Computed values

Task: estimate the r2SCAN+rVV10 result for Na2InPuTe4 (space group P2/m).
Answer: energy above the hull (EAH) 43 meV atom⁻¹, cohesive energy per atom 3.33 eV atom⁻¹, DOS at E$_F$ 0.12 per eV per atom, band-structure Sommerfeld coefficient γ$_{band}$ 2.32 mJ/(mol K²), D$_{calc}$ 6.09 g cm⁻³ and ΔE$_f$ with SOC -0.992 eV atom⁻¹

Q: What does r2SCAN+rVV10 give for monoclinic NbTe$_2$?
A: The C$_v$(50 K) is 28.8 J/(mol K), the C$_v$(100 K) is 54.0 J/(mol K), the C$_v$(200 K) is 68.1 J/(mol K), the C$_v$(298 K) is 71.7 J/(mol K), the C$_v$(600 K) is 74.1 J/(mol K) and the C$_v$(1000 K) is 74.4 J/(mol K).

Task: estimate the r2SCAN meta-GGA result for CoSnAs (space group No. 31).
Answer: energy above the hull (EAH) 86 meV atom⁻¹, cohesive energy per atom 3.67 eV atom⁻¹, DOS at E$_F$ 0.58 per eV per atom, band-structure Sommerfeld coefficient γ$_{band}$ 4.08 mJ/(mol K²), D$_{calc}$ 7.88 g cm⁻³ and ΔE$_f$ with SOC -0.052 eV atom⁻¹

Task: estimate the r2SCAN meta-GGA result for Ga2SiSe (space group I-42d).
Answer: C$_v$(50 K) 28.0 J/(mol K), C$_v$(100 K) 57.2 J/(mol K), C$_v$(200 K) 82.0 J/(mol K), C$_v$(298 K) 90.8 J/(mol K), C$_v$(600 K) 97.2 J/(mol K) and C$_v$(1000 K) 98.8 J/(mol K)

Q: What does PBEsol+DMFT give for Ti$_4$CoRh (space group No. 123)?
A: The Sommerfeld coefficient γ is 12.180 mJ/(mol K²).

Q: What does r2SCAN+rVV10 give for PdAu$_2$Bi$_6$ (space group No. 14)?
A: The energy above the hull (EAH) is 67 meV atom⁻¹, the cohesive energy per atom is 3.05 eV atom⁻¹, the DOS at E$_F$ is 0.48 per eV per atom, the band-structure Sommerfeld coefficient γ$_{band}$ is 10.26 mJ/(mol K²), the D$_{calc}$ is 12.19 g cm⁻³ and the ΔE$_f$ with SOC is 0.020 eV atom⁻¹.

Task: estimate the r2SCAN meta-GGA result for Cu2Al3 with Co on 2 of 8 Cu sites.
Answer: relative formation volume ΔV$_f$/V$_{elements}$ 1.01 %, formation energy -0.315 eV/atom and ΔE vs. competing phases -0.023 eV/atom

Task: estimate the r2SCAN meta-GGA result for Pt$_5$ZnP (space group No. 123).
Answer: lattice vibrational entropy at 50 K 37.1 J/(mol K), lattice vibrational entropy at 100 K 105.0 J/(mol K), lattice vibrational entropy at 200 K 203.7 J/(mol K), lattice vibrational entropy at 298 K 268.8 J/(mol K), lattice vibrational entropy at 600 K 387.8 J/(mol K) and lattice vibrational entropy at 1000 K 476.0 J/(mol K)

Task: estimate the PBEsol+DMFT result for Ta2TiC3 (space group Immm).
Answer: Sommerfeld coefficient γ 4.422 mJ/(mol K²)

Q: What does r2SCAN meta-GGA give for Ta$_5$Cu (space group No. 12)?
A: The energy above the hull (EAH) is 79 meV atom⁻¹, the cohesive energy per atom is 7.21 eV atom⁻¹, the DOS at E$_F$ is 0.79 per eV per atom, the band-structure Sommerfeld coefficient γ$_{band}$ is 11.10 mJ/(mol K²), the D$_{calc}$ is 15.67 g cm⁻³ and the ΔE$_f$ with SOC is 0.070 eV atom⁻¹.

Q: What does r2SCAN meta-GGA give for CuNi$_2$SeS$_2$ (space group No. 36)?
A: The energy above the hull (EAH) is 80 meV atom⁻¹, the cohesive energy per atom is 3.92 eV atom⁻¹, the DOS at E$_F$ is 0.61 per eV per atom, the band-structure Sommerfeld coefficient γ$_{band}$ is 8.64 mJ/(mol K²) and the D$_{calc}$ is 5.10 g cm⁻³.

Q: What does r2SCAN meta-GGA give for Mn2TeSe2 (space group Immm)?
A: The energy above the hull (EAH) is 137 meV atom⁻¹, the cohesive energy per atom is 3.37 eV atom⁻¹, the DOS at E$_F$ is 0.39 per eV per atom, the band-structure Sommerfeld coefficient γ$_{band}$ is 4.55 mJ/(mol K²), the D$_{calc}$ is 5.56 g cm⁻³ and the ΔE$_f$ with SOC is -0.615 eV atom⁻¹.

Task: estimate the PBEsol+DMFT result for NiTaF$_6$ (space group No. 139).
Answer: Sommerfeld coefficient γ 83.68 mJ/(mol K²)

Task: estimate the r2SCAN+rVV10 result for HgCd$_3$Se$_4$ (space group No. 215).
Answer: lattice vibrational entropy at 50 K 80.8 J/(mol K), lattice vibrational entropy at 100 K 166.4 J/(mol K), lattice vibrational entropy at 200 K 284.8 J/(mol K), lattice vibrational entropy at 298 K 360.8 J/(mol K), lattice vibrational entropy at 600 K 497.6 J/(mol K) and lattice vibrational entropy at 1000 K 599.2 J/(mol K)

Q: What does PBEsol+DMFT give for the (010) surface of Tb2Fe2CSi2 (space group C2/m) (3.9 Å film)?
A: The Sommerfeld coefficient γ is 23.429 mJ/(mol K²).

Task: estimate the r2SCAN+U result for CaNiF6 (space group R-3).
Answer: C$_v$(50 K) 34.4 J/(mol K), C$_v$(100 K) 73.6 J/(mol K), C$_v$(200 K) 130.4 J/(mol K), C$_v$(298 K) 159.2 J/(mol K), C$_v$(600 K) 187.2 J/(mol K) and C$_v$(1000 K) 195.2 J/(mol K)

Measurements on Ni3Sn (P63/mmc) find a Sommerfeld coefficient of 9 mJ/(mol K²) (from the heat capacity, on a polycrystal).
Task: estimate the PBEsol+DMFT result for D019 Ni$_3$Sn.
Answer: Sommerfeld coefficient γ 7.032 mJ/(mol K²)

Q: What does r2SCAN meta-GGA give for Y$_3$Au$_2$Cd$_3$ (space group No. 189)?
A: The energy above the hull (EAH) is 14 meV atom⁻¹, the cohesive energy per atom is 3.45 eV atom⁻¹, the DOS at E$_F$ is 0.73 per eV per atom, the band-structure Sommerfeld coefficient γ$_{band}$ is 13.76 mJ/(mol K²), the D$_{calc}$ is 8.63 g cm⁻³ and the ΔE$_f$ with SOC is -0.664 eV atom⁻¹.

Task: estimate the r2SCAN meta-GGA result for Zr$_6$NbAu (space group No. 139).
Answer: energy above the hull (EAH) 103 meV atom⁻¹, cohesive energy per atom 5.58 eV atom⁻¹, DOS at E$_F$ 1.07 per eV per atom, band-structure Sommerfeld coefficient γ$_{band}$ 20.16 mJ/(mol K²), D$_{calc}$ 8.10 g cm⁻³ and ΔE$_f$ with SOC -0.096 eV atom⁻¹

Task: estimate the r2SCAN meta-GGA result for Zr$_2$CSe (space group No. 166).
Answer: energy above the hull (EAH) 71 meV atom⁻¹, cohesive energy per atom 6.70 eV atom⁻¹, DOS at E$_F$ 0.26 per eV per atom, band-structure Sommerfeld coefficient γ$_{band}$ 2.44 mJ/(mol K²) and D$_{calc}$ 6.80 g cm⁻³

Task: estimate the r2SCAN meta-GGA result for Mg$_6$Ge$_2$Si (space group No. 71).
Answer: C$_v$(50 K) 36.0 J/(mol K), C$_v$(100 K) 115.2 J/(mol K), C$_v$(200 K) 184.5 J/(mol K), C$_v$(298 K) 205.2 J/(mol K), C$_v$(600 K) 219.6 J/(mol K) and C$_v$(1000 K) 222.3 J/(mol K)

Task: estimate the r2SCAN+U+rVV10 result for VMoO5 (space group P4/n).
Answer: static bulk modulus 33 GPa, incompressibility at 0 K 31 GPa, incompressibility at 300 K 27 GPa, C$_p$(300 K) 128.1 J/(mol K) and specific heat c at T = 300 K 0.564 J/g·K

Task: estimate the PBEsol+DMFT result for Ca$_2$MgRu$_2$ (space group No. 71).
Answer: Sommerfeld coefficient γ 4.600 mJ/(mol K²)

Q: What does r2SCAN meta-GGA give for MgIr$_5$Ga$_4$ (space group No. 123)?
A: The energy above the hull (EAH) is 32 meV atom⁻¹, the cohesive energy per atom is 5.36 eV atom⁻¹, the DOS at E$_F$ is 0.15 per eV per atom, the band-structure Sommerfeld coefficient γ$_{band}$ is 3.6 mJ/(mol K²), the D$_{calc}$ is 15.02 g cm⁻³ and the ΔE$_f$ with SOC is -0.460 eV atom⁻¹.

Q: What does r2SCAN+rVV10 give for Y$_3$HfSb$_4$ (space group No. 13)?
A: The energy above the hull (EAH) is 46 meV atom⁻¹, the cohesive energy per atom is 5.03 eV atom⁻¹, the DOS at E$_F$ is 0.27 per eV per atom, the band-structure Sommerfeld coefficient γ$_{band}$ is 5.12 mJ/(mol K²), the D$_{calc}$ is 6.94 g cm⁻³ and the ΔE$_f$ with SOC is -1.172 eV atom⁻¹.

Experiment gives Nb4AlC3 (P63/mmc) a heat capacity of 158 J/(mol K) (Ti4AlN3 type, ceramic, 298 K).
Q: What does r2SCAN meta-GGA give for Nb$_4$AlC$_3$ MAX phase?
A: The C$_v$(50 K) is 16.0 J/(mol K), the C$_v$(100 K) is 63.2 J/(mol K), the C$_v$(200 K) is 121.6 J/(mol K), the C$_v$(298 K) is 152.8 J/(mol K), the C$_v$(600 K) is 184.8 J/(mol K) and the C$_v$(1000 K) is 193.6 J/(mol K).

Q: What does r2SCAN meta-GGA give for Ti$_5$Ga$_4$ (space group No. 193)?
A: The energy above the hull (EAH) is 18 meV atom⁻¹, the cohesive energy per atom is 4.36 eV atom⁻¹, the DOS at E$_F$ is 0.84 per eV per atom, the band-structure Sommerfeld coefficient γ$_{band}$ is 17.73 mJ/(mol K²) and the D$_{calc}$ is 5.98 g cm⁻³.

Task: estimate the r2SCAN meta-GGA result for LaIr$_2$Al$_2$ (space group No. 139).
Answer: energy above the hull (EAH) 37 meV atom⁻¹, cohesive energy per atom 6.00 eV atom⁻¹, DOS at E$_F$ 0.54 per eV per atom, band-structure Sommerfeld coefficient γ$_{band}$ 6.30 mJ/(mol K²), D$_{calc}$ 10.14 g cm⁻³ and ΔE$_f$ with SOC -0.912 eV atom⁻¹

Q: What does r2SCAN+U give for ZnNi4O6 (space group Cmcm)?
A: The energy above the hull (EAH) is 92 meV atom⁻¹, the DOS at E$_F$ is 0.23 per eV per atom, the band-structure Sommerfeld coefficient γ$_{band}$ is 5.8 mJ/(mol K²) and the D$_{calc}$ is 6.45 g cm⁻³.

Task: estimate the PBEsol+DMFT result for CsTiS$_2$ (space group No. 160).
Answer: Sommerfeld coefficient γ 18.992 mJ/(mol K²)

Task: estimate the r2SCAN, harmonic, at constant volume result for Fe$_4$Be$_{21}$B$_3$ (space group No. 166).
Answer: harmonic phonon specific heat C$_{ph}$ at 298 K using the r2SCAN functional 445 J/(mol K)

Task: estimate the r2SCAN+rVV10 result for Ba$_2$Ca$_2$Rh (space group No. 12).
Answer: energy above the hull (EAH) 44 meV atom⁻¹, cohesive energy per atom 3.11 eV atom⁻¹, DOS at E$_F$ 0.66 per eV per atom, band-structure Sommerfeld coefficient γ$_{band}$ 7.80 mJ/(mol K²) and D$_{calc}$ 3.60 g cm⁻³